[PET-OMAD-S (machine-learned potential)] zircon-type yttrium arsenate (I4_1/amd, no. 141): bulk modulus B = 133 GPa; vs measured: bulk modulus = 142 GPa (zircon, powder, 300 K, high-pressure XRD)